Crystal; Symmetry; System; Method; Remark; Result; measured
Ru2SrSiP; I4mm, no. 107; (001) face, outermost layer a half-occupied layer of Sr, subsurface Si; r²SCAN; -; electron work function 1.6 eV; -
Sc8Ge3Se4S; R-3m, no. 166; -; r²SCAN; -; "ε2^inter(0.5 eV) 5.3; ε2^inter(0.75 eV) 5.1; ε2^inter(1 eV) 7.7; ε2^inter(1.25 eV) 9.8; ε2^inter(1.5 eV) 11; ε2^inter(2 eV) 13"; -
titanium aluminum germanide Ti2AlGe3; Amm2, no. 38; -; r²SCAN; -; "wavelength of the dip in R(λ) 400 nm; reflectance at the dip 49 %"; -
YTiIr2Al; I-4m2; (100) surface, 8.0 Å film; PBEsol; -; surface energy σ 1.8 J/m^2; -
MnNiSbO6; P-31c, no. 163; -; HSE06; -; calculated Eg (one spin channel) 4.19 eV; -
VSO4F; P-1, no. 2; -; r²SCAN+U; -; "energy above the hull (EAH) 0.0 meV/atom; density 3.24 g/cc"; -
lanthanum palladium germanide La2PdGe; Amm2, no. 38; -; r²SCAN; -; interband ε2 averaged over 800–2500 nm 35; -
intermetallic MoPt; Amm2, no. 38; -; HSE06; -; frequency of the lowest Γ-point optical mode (negative values denote imaginary frequencies) 118.6 cm-1; -
Sc2GeO5; C2/c, no. 15; -; r²SCAN; -; "ratio of bulk to shear moduli (K/G) 2.22; vl 7.14 km s⁻¹; transverse wave speed cT 3.79 km s⁻¹; mean sound speed 4.23 km s⁻¹; Debye temperature 544 K; minimum lattice thermal conductivity 1.5 W/m-K"; -
NiLaBN; P4/nmm, no. 129; -; BLYP; -; D(E) averaged from about 0.2 eV below to about 0.2 eV above EF 0.477 states/eV per atom; -
Al2SiO4F2; Pnma; -; r²SCAN shifted to the HSE06 gap; -; "static index of refraction (electronic only) 1.58; electronic part of the relative permittivity (εel) 2.49; index of refraction n for 589 nm light 1.59; Δn(λ → ∞) 0.014; Δn at 589 nm 0.014; Abbe number (νd) 110"; refractive index = 1.61 (topaz, at 589 nm, colourless), size of the birefringence = 0.01 (topaz, natural, some OH for F)
Hf2ON2; I4/mmm, no. 139; carbon on the oxygen site; HSE06; -; "(+2/0) level relative to the valence band maximum 0.21 eV; (+2/0) level's depth below the conduction band minimum 2.81 eV; (0/-1) level relative to the valence band maximum 2.31 eV; (0/-1) level's depth below the conduction band minimum 0.72 eV"; -
Bi2Cu2O2SSe; P4mm, no. 99; -; rVV10; -; frequency of the lowest Γ-point optical mode (negative values denote imaginary frequencies) 42.41 cm-1; -
permingeatite (Cu3SbSe4); -; -; r²SCAN; -; "ΔVZP/V_static 0.47 % of volume; mean atomic volume Vat (T = 300 K) 22.88 Å3/atom; density ρ at T = 300 K 5.70 g/cc; B_static 65 GPa; bulk modulus B at 0 K 64 GPa; bulk modulus B at 300 K 62 GPa"; volume = 22.59 Å³/atom (diffraction), density = 6 g/cm³ (298 K, pycnometric)
zinc gallium oxide Zn2Ga2O5; R3m, no. 160; -; r²SCAN; -; V/N 11 Å3/atom; -
intermetallic EuLaPt2Zn2; P-3m1, no. 164; -; HSE06; -; frequency of the lowest Γ-point optical mode (negative values denote imaginary frequencies) 56.07 cm-1; -
calcium lanthanum gold silicide CaLaAuSi3; Fmmm, no. 69; -; r²SCAN; -; "density 5.83 g/cc; ΔE vs. competing phases -5 meV/atom; cohesive energy 4.71 eV per atom; total DOS at the Fermi energy 0.38 per eV per atom"; -
Sr4N2BrCl; R-3m; -; r²SCAN; -; "energy above the hull (EAH) 0.0 meV/atom; cohesive energy 4.02 eV per atom; density 4.31 g/cc"; -
tantalum vanadium germanide TaVGe; Pnma, no. 62; -; r²SCAN; -; "lightness in the CIE L*a*b* color space 76; redness (a*) 3; b* coordinate in CIELAB colour space 0.00; C*ab 3"; -
hexagonal TaB2 (10-11)/orthorhombic NiFe2O4 (100) [spinel (110)] stack; -; -; r²SCAN+rVV10; -; "shortest distance across the interface 1.99 angstrom; interfacial dipole shift -0.91 eV"; -
lanthanum magnesium nitride La6Mg3N; R-3m, no. 166; -; r²SCAN; -; "ρ × λ (worst axis) 40.2 ×10⁻¹⁶ Ω m²; transport spin polarisation 13 %"; -
MnBaP2O7; P2_1/c, no. 14; -; r²SCAN+U; -; "rms atomic displacement of barium per Cartesian direction at 298 K 0.094 angstrom; rms atomic displacement of manganese per Cartesian direction at 298 K 0.093 angstrom; rms atomic displacement of phosphorus per Cartesian direction at 298 K 0.080 angstrom; rms atomic displacement of oxygen per Cartesian direction at 298 K 0.110 angstrom"; -
intermetallic Ba3CuAu2; Pnma, no. 62; -; r²SCAN; -; "zz component of the Cu electric-field-gradient tensor in its principal axis system 4.23 ×10²¹ V/m²; EFG asymmetry (Cu) 0.00; Cu quadrupolar coupling magnitude 22.5 MHz; maximum copper nuclear quadrupole resonance (NQR) frequency 11.2 MHz"; -
Yb2O2Te; P-3m1, no. 164; -; r²SCAN; -; "dNN(Yb–O) 2.23 angstrom; dNN(Yb–Te) 3.26 angstrom"; -
tetragonal BaTiO3; P4mm; Cl on O's site, site 1b at 0.5 0.5 0.04; DD-RSH-CAM; "further charges may be stable; By its imaginary polar vibration the perfect crystal would distort at 0 K, and these numbers are for the undistorted form"; spectral width of the emission at T = 300 K (h⁺ capture, initial q = 0) 0.67 eV; -
Sc6P2TeSe3; C2/m, no. 12; -; r²SCAN; -; "C44 76.0 GPa; C55 47.9 GPa; C66 45.2 GPa; C15 9.6 GPa; C25 -7.1 GPa; C35 -4.2 GPa"; -
palladium(II) nitrate; P2_1/c, no. 14; (001) face, outermost layer O, subsurface O, from the bulk band edges; r²SCAN+rVV10; -; surface EA 5.2 eV; -
Cs2VCl4F2; C2/m; -; HSE06; -; calculated band gap 3.1 eV; -
rutile germania; P4_2/mnm, no. 136; -; r²SCAN; -; "mean Ge Bader volume 6.0 Å3; mean O Bader volume 11.0 Å3"; -
Eu2H3Cl; P-3m1; +2.4% biaxial strain in the (0001) plane, other dimensions held; GAM; -; "maximum local spin moment 6.765 Bohr magnetons; energy difference ΔE with respect to the unstrained lattice 4.984 meV/atom; half-trace of the in-plane stress tensor (compression negative) 2.153 GPa"; -
a-(Ti0.65Zr0.27Si0.08)O2; -; -; r²SCAN+rVV10; a learned potential made the glass; "density 4.320 g/cc; E 120.869 GPa; average coordination number of the cations 5.802; average bond distance 1.989 angstrom; formation energy -3.353 eV per atom"; -
calcium gallium rhodium oxide Ca2GaRhO5; Cmc2_1, no. 36; -; r²SCAN; -; "O 2p electron count per atom (filled states) 5.1; DOS-weighted average of E − E_VBM over occupied O 2p states -3.57 eV"; -